First-principles data

Task: estimate the r2SCAN+U result for rhombohedral CrAuBe2O4 (space group R-3m, #166).
Answer: highest magnetic moment on any atom 2.38 μB, magnetic polarization J 0.00 T and lowest energy among non-FM spin configurations, referenced to FM -73 meV per magnetic atom

Q: What does r2SCAN+U give for CuNiCo2O4 (space group P2/m)?
A: The highest magnetic moment on any atom is 2.56 μB, the magnetic polarization J is 0.46 T and the lowest energy among non-FM spin configurations, referenced to FM is -42 meV per magnetic atom.

Q: What does r²SCAN give for monoclinic Mn3Tl2Se4 (space group C2/m, #12)?
A: The highest magnetic moment on any atom is 4.14 μB, the magnetic polarization J is 0.00 T and the lowest energy among non-FM spin configurations, referenced to FM is -257 meV per magnetic atom.

Task: estimate the PBE result for hexagonal Mn3Ge (space group P63/mmc, #194).
Answer: highest magnetic moment on any atom 1.88 μB, magnetic polarization J 0.00 T, unsigned degree of spin polarisation at E_F 0.0 % and lowest energy among non-FM spin configurations, referenced to FM -73 meV per magnetic atom
In experiments on it, the ordered moment is 2.5 μB (for Mn, roughly, at 100 K, by neutron diffraction, on a powder). In experiments on Mn3Ge (D0_22, I4/mmm), the saturation magnetisation is 0.09 T (298 K).

Q: What does r2SCAN+U give for monoclinic Mn9O8F2 (space group P2, #3)?
A: The highest magnetic moment on any atom is 4.00 μB, the magnetic polarization J is 0.00 T and the lowest energy among non-FM spin configurations, referenced to FM is -153 meV per magnetic atom.

Task: estimate the r2SCAN+U result for orthorhombic SnMnLiO4 (space group Imma, #74).
Answer: highest magnetic moment on any atom 3.39 μB, magnetic polarization J 0.00 T and lowest energy among non-FM spin configurations, referenced to FM -32 meV per magnetic atom

Q: What does r²SCAN give for tetragonal SnMn2LiN (space group P4/mmm, #123)?
A: The highest magnetic moment on any atom is 3.17 μB, the magnetic polarization J is 0.00 T, the unsigned degree of spin polarisation at E_F is 0.0 % and the lowest energy among non-FM spin configurations, referenced to FM is -89 meV per magnetic atom.

Task: estimate the r2SCAN+U result for monoclinic VSn3Sr4O12 (space group P21, #4) (remark: the magnetic order is undecided).
Answer: highest magnetic moment on any atom 0.74 μB, magnetic polarization J 0.05 T and lowest energy among non-FM spin configurations, referenced to FM 0.0 meV per magnetic atom

Q: What does r2SCAN+U give for monoclinic CoCs2O3 (space group C2/m, #12)?
A: The highest magnetic moment on any atom is 1.98 μB, the magnetic polarization J is 0.00 T and the lowest energy among non-FM spin configurations, referenced to FM is -1 meV per magnetic atom.

Task: estimate the r2SCAN+U result for cubic Mn5Cu3O12 (space group Im-3, #204).
Answer: highest magnetic moment on any atom 4.56 μB and magnetic polarization J 0.88 T

Task: estimate the r²SCAN result for cubic Co4MnSc (space group F-43m, #216).
Answer: highest magnetic moment on any atom 3.84 μB, magnetic polarization J 1.48 T, unsigned degree of spin polarisation at E_F 77 % and lowest energy among non-FM spin configurations, referenced to FM 121 meV per magnetic atom

Q: What does r²SCAN give for rhombohedral ZnCo6 (space group R-3, #148)?
A: The highest magnetic moment on any atom is 1.89 μB, the magnetic polarization J is 1.59 T and the unsigned degree of spin polarisation at E_F is 66 %.

Q: What does r²SCAN give for hexagonal La3Sr2Ge3 (space group P63/mcm, #193)?
A: The highest magnetic moment on any atom is 0.08 μB and the unsigned degree of spin polarisation at E_F is 21 %.

Q: What does r²SCAN give for Ca2LuRuO6 (space group P21/c)?
A: The highest magnetic moment on any atom is 1.59 μB, the magnetic polarization J is 0.00 T and the lowest energy among non-FM spin configurations, referenced to FM is -27 meV per magnetic atom.

Q: What does PBE give for monoclinic AlEu2F7 (space group C2/m, #12)?
A: The highest magnetic moment on any atom is 6.70 μB, the magnetic polarization J is 1.00 T and the lowest energy among non-FM spin configurations, referenced to FM is 0.0 meV per magnetic atom.

Task: estimate the r²SCAN result for U2AsN2 (space group I4/mmm).
Answer: highest magnetic moment on any atom 1.33 μB, magnetic polarization J 0.40 T, unsigned degree of spin polarisation at E_F 100 % and lowest energy among non-FM spin configurations, referenced to FM 43.9 meV per magnetic atom
In the lab, U2AsN2 (P-3m1) shows an ordered moment of 1.3 μB (for U, 4.2 K).

Q: What does r2SCAN+U give for orthorhombic Co3BaO4 (space group Pmm2, #25)?
A: The highest magnetic moment on any atom is 2.58 μB, the magnetic polarization J is 0.00 T and the lowest energy among non-FM spin configurations, referenced to FM is -47.7 meV per magnetic atom.

Task: estimate the HSE06 result for hexagonal GaMn4LiSe6 (space group P63, #173).
Answer: highest magnetic moment on any atom 4.39 μB, magnetic polarization J 0.00 T and lowest energy among non-FM spin configurations, referenced to FM -60 meV per magnetic atom

Q: What does r²SCAN give for tetragonal NiMnAs (space group P4/nmm, #129)?
A: The highest magnetic moment on any atom is 3.79 μB, the magnetic polarization J is 0.00 T, the unsigned degree of spin polarisation at E_F is 0.0 % and the lowest energy among non-FM spin configurations, referenced to FM is -51 meV per magnetic atom.

Q: What does PBE give for orthorhombic Cr3Ni3Cs4S8 (space group Cmm2, #35)?
A: The highest magnetic moment on any atom is 2.89 μB, the magnetic polarization J is 0.00 T and the lowest energy among non-FM spin configurations, referenced to FM is -185.3 meV per magnetic atom.

Task: estimate the r2SCAN+U result for orthorhombic MoCrLi2O4 (space group Imma, #74).
Answer: highest magnetic moment on any atom 2.45 μB, magnetic polarization J 0.00 T and lowest energy among non-FM spin configurations, referenced to FM -151 meV per magnetic atom

Q: What does r²SCAN give for monoclinic NiFe3As4 (space group P21/m, #11)?
A: The highest magnetic moment on any atom is 2.11 μB, the magnetic polarization J is 0.00 T and the unsigned degree of spin polarisation at E_F is 0.0 %.

Task: estimate the r²SCAN result for Li4Eu2InSb (space group R-3m).
Answer: highest magnetic moment on any atom 6.91 μB, magnetic polarization J 0.00 T, unsigned degree of spin polarisation at E_F 0.0 % and lowest energy among non-FM spin configurations, referenced to FM -26 meV per magnetic atom

Q: What does r²SCAN give for tetragonal Sn2Cu2Gd (space group P4/nmm, #129)?
A: The highest magnetic moment on any atom is 7.15 μB, the magnetic polarization J is 0.00 T, the unsigned degree of spin polarisation at E_F is 0.0 % and the lowest energy among non-FM spin configurations, referenced to FM is -12 meV per magnetic atom.